Simulation summary

Calculations on Cs$_{2}$Sb (Pnma) with HSE06 hybrid DFT yield a calculated min. direct gap of 0.816 eV.
Calculations on pseudobrookite-type Sc$_{2}$TiO$_{5}$ (+2.4% biaxial strain in the (001) plane) with HSE06 hybrid DFT yield a calculated min. direct gap of 4.804 eV.
Calculations on cesium strontium bromide (R-3) with HSE06 hybrid DFT yield a calculated min. direct gap of 5.718 eV.
With HSE06 hybrid DFT, we obtain for chalcopyrite CdSiAs2 (I-42d) a calculated min. direct gap of 1.444 eV. When it is measured, the band gap is 1.6 eV (chalcopyrite, 298 K).
With rev-vdW-DF2, we obtain for AlBNP (C2/m) a calculated min. direct gap of 1.573 eV.
With HSE06 hybrid DFT, we obtain for InAl$_{3}$Ga$_{2}$N$_{6}$ (Cm) (-1.5% biaxial strain in the (001) plane) a calculated min. direct gap of 3.845 eV.
With HSE06 hybrid DFT, we obtain for ZrHf$_{2}$SSe$_{5}$ (P3m1) (-0.5% uniaxial strain along [11-20]) a calculated min. direct gap of 1.634 eV.
With GW (G0W0@PBE), we obtain for Tl2ZrBr5I (I4mm) (on the lattice of Cs2ZrBr5I) a calculated min. direct gap of 3.962 eV.
With HSE06 hybrid DFT, we obtain for sodium chloride (R3m) (-3% biaxial strain in the (11-20) plane) a calculated min. direct gap of 6.165 eV. As measured, unstrained NaCl (rock salt, Fm-3m) has a band gap of 8.75 eV (mostly low-temperature values).
With rev-vdW-DF2, we obtain for W$_{2}$MoS$_{4}$Te$_{2}$ (Cm) (+2% uniaxial strain along [010]) a calculated min. direct gap of 1.218 eV.
Calculations on niobium pentachloride (P6$_{3}$/mmc) with PBE0 yield a calculated min. direct gap of 4.713 eV. As measured, NbCl5 (C2/m) has a band gap of 2.7 eV.
Calculations on wolframite-type gallium tantalate (P2/c) (-2.4% biaxial strain in the (001) plane) with evGW@r²SCAN yield a calculated min. direct gap of 6.178 eV.
Calculations on SiSeH2 (Cm) with rVV10 yield a calculated min. direct gap of 2.167 eV.
With HSE12, we obtain for LiAgC2 (P-6m2) (+3% biaxial strain in the (0001) plane) a calculated min. direct gap of 3.845 eV and a hole eff. mass (directional harmonic avg.) of 1.304 m_0.
Calculations on MgLiVO4 (Cmcm) with HSE06 hybrid DFT yield a calculated min. direct gap of 5.388 eV. Experimentally, it has a band gap of 3.43 eV (powder, UV-Vis diffuse reflectance).
With WC, we obtain for NaInS$_{2}$ (R3m) a calculated min. direct gap of 1.827 eV.
With revTPSS, we obtain for La$_{2}$Hf$_{2}$O$_{5}$Se$_{2}$ (I4/mmm) (-0.75% biaxial strain in the (001) plane) a calculated min. direct gap of 1.819 eV.
Calculations on Rb2CdGeTe4 (I-42m) with evGW0@PBEsol yield a calculated min. direct gap of 2.150 eV.
Calculations on AlBN$_{2}$ (P3m1) (+0.75% biaxial strain in the (0001) plane) with GW (G0W0@PBE) yield a calculated min. direct gap of 6.542 eV.
Calculations on CsHSe (P21/m) with HSE06 hybrid DFT yield a calculated min. direct gap of 3.693 eV.
With DFT (PBEsol), we obtain for B-tantalum pentoxide (at 3 GPa) a calculated min. direct gap of 3.447 eV. Experiment gives Ta2O5 (Amm2) at ambient pressure a band gap of 4.0 eV (powder, diffuse reflectance).
With DD-r²SCANH, we obtain for ZnHOF (Pmn2$_{1}$) a calculated min. direct gap of 7.147 eV.
Calculations on KBiSTe (R3m) with HSE06 hybrid DFT yield a calculated min. direct gap of 2.060 eV.
Calculations on CdZn$_{3}$S$_{4}$ (R3m) (at 3 GPa) with DD-r²SCANH yield a calculated min. direct gap of 3.352 eV. When Cd0.25Zn0.75S (alloy, P63mc) is measured, the band gap is 3.2 eV (film, optical absorption).
With r²SCAN0, we obtain for Li$_{6}$PO$_{5}$I (F-43m) a calculated min. direct gap of 8.190 eV and a median optical excitation energy of 11.93 eV.
With evGW0@r²SCAN, we obtain for GeSi$_{2}$ (P-3m1) (-1.5% biaxial strain in the (0001) plane) a calculated min. direct gap of 2.225 eV.
With r²SCAN+rVV10, we obtain for PdHgF6 (R-3) a calculated min. direct gap of 2.118 eV.
Calculations on In$_{2}$SnCl$_{2}$Br$_{2}$ (C2/m) with M08-HX yield a calculated min. direct gap of 4.147 eV.
With MN12-SX, we obtain for Fr$_{2}$PtF$_{6}$ (Fm-3m) a calculated min. direct gap of 5.509 eV and a median optical excitation energy of 15.12 eV.
With r²SCAN+D3(BJ), we obtain for C10H14O4Pt (P-1) a calculated min. direct gap of 2.730 eV.
With PBE0, we obtain for CdInPSe (R3m) (on the lattice of CdInPS) a calculated min. direct gap of 2.049 eV.
With GW (G0W0@PBE), we obtain for orthorhombic iron disulfide (+2.4% uniaxial strain along [010]) a calculated min. direct gap of 1.249 eV.